When LaCo5Ga7 in Imm2 is calculated with r2SCAN, the maximum ρλ over the transport axes is 24.2 ×10⁻¹⁶ Ω m² and the current spin polarisation P is 65 %.

When α-Li3AlH6 is calculated with r2SCAN, the shear modulus G is 26.1 GPa, the elastic modulus is 63.4 GPa, the Poisson's ratio is 0.22, the calculated density is 1.03 g/cc, the bulk modulus of elasticity is 37.1 GPa and the A_U is 0.83. Experiment gives it a density of 1.02 g/cm³ and a bulk modulus of 32 GPa (powder, synchrotron X-ray diffraction in a diamond anvil cell).

When Ba2Ni5Si4 in C2/m is calculated with r2SCAN, the E_form is -0.55 eV per atom.

When Ru2O3F in Amm2 (double counting: following, bands: r2scan, kelvin: 600) is calculated with r2SCAN+DMFT at 600 K, the relative change in ρ at one-tenth of the assumed scattering rate is 67 %.

We ran r2SCAN on MgZr2Ti in P4/mmm and found that its shear modulus G is 39.9 GPa, its elastic modulus is 102 GPa, its Poisson's ratio is 0.28, its calculated density is 4.88 g/cc, its bulk modulus of elasticity is 75.4 GPa and its A_U is 0.80.

When Ti4Ta2Ge5 in Ibam is calculated with r2SCAN, the density of electronic states at ε_F is 0.52 per eV per atom.

When ScYO3 in R-3 is calculated with G0W0+BSE, the E_b (lowest direct exciton) is 0.963 eV, the spectral position of the lowest-energy bright exciton is 5.698 eV and the 589 nm refractive index with excitonic contributions included is 2.016.

When n-type conduction in AgCuIn2Te2Se2 in C2 is calculated with HSE06 + spin-orbit coupling, the peak τ-scaled power factor σS²/τ at 900 K under the constraint abs(S) ≥ 100 μV K⁻¹ is 5.6 ×10¹⁰ W/(m K² s).